When RbMnS2 (space group C2/c) (kelvin: 600) is calculated with PBEsol+DMFT at 600 K, paramagnetic, the PM-phase electronic gap within DMFT is 0.0 eV, the max. long-lived local moment m_z (DMFT, PM phase) is 3.8 Bohr magnetons and the maximum instantaneous local moment along a single axis (DMFT) is 3.99 Bohr magnetons.

Measurements on ZnSe (F-43m) find a band gap of 2.7 eV (bulk). We ran r²SCAN+rVV10 on zinc-blende ZnSe (space group F-43m) and found that its theoretical E_g (direct) is 1.870 eV.

When FeBa4O5 (space group No. 63) is calculated with r²SCAN+U, the crystallographic density D_x is 5.77 g/cm^3 and the energy above the convex hull of competing phases is 46 meV per atom.

We ran r²SCAN+rVV10 on Ga2PtSe4 (space group No. 10) and found that its total magnetic moment per atom is 0.00 μB/atom.

When SnS2 (tin(IV) sulfide) (space group No. 227) (+2% uniaxial strain along [110], other dimensions held) is calculated with r²SCAN, the total energy per atom referenced to zero strain is 2.541 meV per atom and the σ_uniaxial (tensile > 0) is 1.682 GPa.

Experiment gives NaInSe2 (R-3m) a volume of 23.79 Å³/atom (diffraction). We ran r²SCAN+rVV10 on NaInSe2 (space group R-3m) and found that its atomic volume is 23.7 Å³ per atom.

In the lab, BP (F-43m) at ambient pressure shows a thermal conductivity of 350 W/(m K) (300 K). We ran GGA-PBEsol on c-boron monophosphide (at 6 GPa) and found that its Tr(κ_L)/3 at 300 K is 611.9 W m⁻¹ K⁻¹ and its average κ_L at 300 K (isotopically pure) is 698.5 W m⁻¹ K⁻¹.

We ran r²SCAN on MnTb2N3 (space group No. 71) and found that its enthalpy of formation is -1.49 eV per atom.

We ran an optimally tuned hybrid with spin-orbit coupling on AlGa4SbP4 (space group No. 8) and found that its theoretical energy band gap is 1.59 eV.

When Bi2O2Se (space group I4/mmm) (+1.5% biaxial strain in the (001) plane) is calculated with GGA-PBEsol, the strain component in the direction normal to (001) is -1.116 %.

When PaLaO4 (space group No. 141) is calculated with r²SCAN, the high-frequency relative permittivity is 5.17, the frequency of the softest optical mode at the Brillouin-zone center is 73 cm-1, the maximum phonon frequency ω_max at Γ (with NAC) is 624 cm-1 and the average frequency ω_avg of the polar lattice vibrations is 221 cm-1.

When CsCl-type IrAl is calculated with GGA-PBEsol (remark: doubtful), the D(E) averaged from about 0.2 eV below to about 0.2 eV above E_F is 0.255 states/eV per atom and the average Fermi velocity is 3.488 10⁵ m/s.

When SnKS2 (space group No. 12) is calculated with r²SCAN, the crystallographic density D_x is 3.59 g/cm^3, the energy above the convex hull of competing phases is 103 meV per atom, the cohesive energy E_c is 3.35 eV per atom and the density of states at the Fermi energy is 0.70 per eV per atom.

We ran r²SCAN on In3PtBa (space group No. 107) and found that its total magnetic moment per atom is 0.00 μB/atom.

We ran HSE06 on PbICl (lead chloroiodide) (space group No. 129) and found that its theoretical minimum direct band gap is 3.50 eV.

When Mg2BaP2 (space group No. 139) is calculated with r²SCAN+rVV10, the total magnetic moment per atom is 0.00 μB/atom.

We ran r²SCAN+rVV10 on Rb2NiVS4 (space group Fddd) and found that its total magnetic moment per atom is 0.00 μB/atom.

In the lab, CuI (F-43m) shows a bulk modulus of 35.5 GPa. When wurtzite CuI (space group P63mc) is calculated with GGA-PBEsol, the bulk modulus B_0 is 49 GPa.

When AlGaIn2N4 (space group No. 160) is calculated with GGA-PBEsol, the enthalpy of formation is -0.44 eV per atom.

When beta-thallium(I) tellurite is calculated with G0W0 with spin-orbit coupling, the theoretical energy band gap is 3.44 eV.

When Pt2Y3SrAs4 (space group No. 160) is calculated with GGA-PBEsol, the atomic volume is 22.6 Å³ per atom.

When Ni2Sc3As2 (space group No. 166) is calculated with r²SCAN, the crystallographic density D_x is 5.28 g/cm^3, the cohesive energy E_c is 4.87 eV per atom and the density of states at the Fermi energy is 0.297 per eV per atom.

When TiNb2Ge2 (space group P4/mbm) (no spin) is calculated with r²SCAN, the crystallographic density D_x is 7.67 g/cm^3, the cohesive energy E_c is 5.67 eV per atom and the density of states at the Fermi energy is 0.273 per eV per atom.

We ran r²SCAN on RbBF4 (rubidium fluoroborate) (space group No. 82) and found that its rubidium p-band centre (occupied states only) is -6.12 eV.